Calculated properties

r²SCAN gives hexagonal YAuSb [P6₃/mmc, hexagonal] a resistivity times mean free path along worst axis of 518 ×10⁻¹⁶ Ω m².

r²SCAN gives tetragonal HfRh₂Ag [P4/mmm, tetragonal] an interband ε2 (0.5 eV) of 28, an interband ε2 (0.75 eV) of 28, an interband ε2 (1 eV) of 25, an interband ε2 (1.25 eV) of 12, an interband ε2 (1.5 eV) of 11 and an interband ε2 (2 eV) of 24.

r²SCAN gives orthorhombic BiPO₄ [Pmn2₁, orthorhombic] a formation energy of -2.06 eV/atom. Experiment gives BiPO4 (monoclinic, P21/c) a formation enthalpy of -1173 kJ/mol, or -2.026 eV/atom.

r²SCAN predicts that rhombohedral RbBe₂(BO₃)F₂ [R32, rhombohedral] has a volume of 12.5 Å³/atom. Measurements on RbBe2(BO3)F2 (R32) find a volume of 12.53 Å³/atom (293 K, diffraction).